Simulation summary

crystal, space group, theory, magnetic moment [μB/atom], experiment
Sr2BiAlO5, Pc, r2SCAN meta-GGA, 0.0, -
Nb3WSe8, #8, r2SCAN+rVV10, 0.1, -
MnCo3, #225, r2SCAN meta-GGA, 2.3, "Co0.75Mn0.25 (alloy, Fm-3m): saturation moment per atom = 0.5 μB (magnetisation)"
Rb2CeCu3F12, #8, r2SCAN meta-GGA, 0.1, -